Task: estimate the GGA-PBEsol result for Ba3FeBi2O9 (space group P-3m1) (+4.5% shear strain between [11-20] and [1-100]).
Answer: minimum optical phonon frequency ω_min at the Γ point (imaginary modes negative) 32.77 cm-1

Task: estimate the r²SCAN result for RbTmP4O12 (space group P2_1/c).
Answer: electron DOS effective mass 0.52 m_e, effective DOS Nc (T = 300 K) 9.4e+18 cm^-3, ΔE to next CB 0.92 eV, hole mass 34 m_e, valence-band density-of-states effective mass 18 m_e and effective density of states for holes at T = 300 K 1.9e+21 cm^-3

As measured, CuF2 (P21/c) has an ordered moment of 0.75 μB (monoclinic distorted rutile, for Cu, neutron powder diffraction).
Q: What does revPBE+D3 give for monoclinic cupric fluoride (space group P2_1/c)?
A: The spin moment at the Cu site is 0.64 μB.

Q: What does r²SCAN give for BaPdF4 (space group Fddd)?
A: The r2SCAN-calculated gap in the absence of spin-orbit effects is 1.58 eV.

Q: What does r²SCAN give for Ag4Au3Sn (space group Immm)?
A: The plasma energy ħω_p is 7.08 eV, the rms Fermi velocity ⟨v_F²⟩^(1/2) is 10.8 ×10⁵ m/s, the product of resistivity and mean free path is 10.9 ×10⁻¹⁶ Ω m², the min. plasma freq. is 6.18 eV, the largest principal value of ωp is 7.73 eV and the resistivity–mean free path product along the best axis is 9.16 ×10⁻¹⁶ Ω m².

Task: estimate the r²SCAN result for ordered Ba0.25Sr0.75Ag (space group Im-3m).
Answer: asymmetry parameter of the electric field gradient at Ag 0.00

Q: What does Boltzmann equation in r2SCAN give for ZnCoS2 (space group P-4m2) (remark: without scattering by spins)?
A: The r2SCAN Boltzmann-transport lattice thermal conductivity anisotropy (highest/lowest direction) at 300 K is 1.16, the smallest principal value of the lattice thermal conductivity tensor at 300 K from the Boltzmann transport equation with r²SCAN is 31.42 W m-1 K-1 and the avg. lattice thermal conductivity (LTC) at 300 K with the r2SCAN meta-GGA is 34.8 W m-1 K-1.

Task: estimate the r2SCAN+rVV10 result for C9H10NO9Tb (space group P-1).
Answer: nearest-neighbour Tb–O distance 2.27 Å

Q: What does HSE06+SOC give for CB electrons in β2-Na2ThF6?
A: The thermopower S with 1e+18 carriers/cm³ at 600 K is -675 μV/K, the thermopower S with 1e+19 carriers/cm³ at 600 K is -477 μV/K, the thermopower S with 1e+20 carriers/cm³ at 600 K is -284 μV/K and the thermopower S with 1e+21 carriers/cm³ at 600 K is -115 μV/K.

Q: What does r²SCAN give for a random solid solution of (Y0.104Sc0.896)2O3 (space group Ia-3)?
A: The ΔH_mix is 12.4 meV atom⁻¹, the Ω (regular solution model) is 0.332 eV per shared site, the ρ is 4.01 g/cm³ and the excess volume relative to Vegard's law is 0.0 %.

Task: estimate the perturbation theory (r2SCAN) result for Zn3Te2Se (space group Cc).
Answer: high-frequency dielectric constant used as input to AMSET 7.4

Q: What does r²SCAN give for La2Ni3PdP4 (space group P-4m2)?
A: The avg. Bader charge (La) is 1.59 e, the avg. Bader charge (Ni) is -0.01 e, the avg. Bader charge (Pd) is -0.33 e and the avg. Bader charge (P) is -0.71 e.